The element Dy has an atomic electron affinity of 1.5 kJ/mol.

The atomic electron affinity of Yb is not positive, as its atom forms no stable anion.